Computed values

Task: estimate the GW (G0W0 from r2SCAN) result for neutral Li on the Br site (Li_Br) in Li₂PdBr₆ (P3̄1m) (27-atom cell) (remark: doubtful).
Answer: calculated largest E_g near the Fermi energy 1.715 eV

Q: What does r2SCAN meta-GGA give for NbNiRu2 (P4/mmm)?
A: The niobium 4d density of states at the Fermi energy per eV per niobium atom is 0.41, the nickel 3d density of states at the Fermi energy per eV per nickel atom is 0.44 and the ruthenium 4d density of states at the Fermi energy per eV per ruthenium atom is 0.98.

Task: estimate the r2SCAN meta-GGA result for Y₂AgCuO₄ (P6̄m2).
Answer: maximum Pockels coefficient r_max 0.45 pm/V, (n³r)_max 4.69 pm/V and highest n³r normalized by the relative permittivity in the field direction 0.42 pm/V

Task: estimate the rSCAN result for SiC (P42/mnm).
Answer: atomic volume 10.7 Å³/atom
As measured, SiC (27-layer polytype, R3m) has a volume of 10.34 Å³/atom (diffraction).

Task: estimate the r2SCAN+rVV10 result for the trigonal AlPO₄(101̄0)/cubic C(110) interface, lattice match 2.
Answer: minimum distance across the interface d_min 1.46 Å

Task: estimate the r2SCAN meta-GGA result for YScAu4 (P4/mmm).
Answer: plasma energy 4.43 eV, r.m.s. Fermi speed 6.52 ×10⁵ m/s, figure of merit ρ_0λ 17.2 ×10⁻¹⁶ Ω m², min. plasma freq. 4.20 eV, largest principal plasma frequency 4.54 eV and ρλ along the most favorable axis 16.6 ×10⁻¹⁶ Ω m²

Task: estimate the r2SCAN meta-GGA result for Y12Co6Au (Im-3).
Answer: per-atom electron population of the occupied Y(4d) states 2.1, centroid of the occupied Y 4d PDOS (E_F = 0) -1.48 eV, per-atom electron population of the occupied Co(3d) states 7.9, centroid of the occupied Co 3d PDOS (E_F = 0) -1.77 eV, per-atom electron population of the occupied Au(5d) states 9.6 and centroid of the occupied Au 5d PDOS (E_F = 0) -4.42 eV

Task: estimate the PET-OMat-S (machine-learned potential) result for RbTlZn2P2 (P-3m1).
Answer: bulk modulus 36 GPa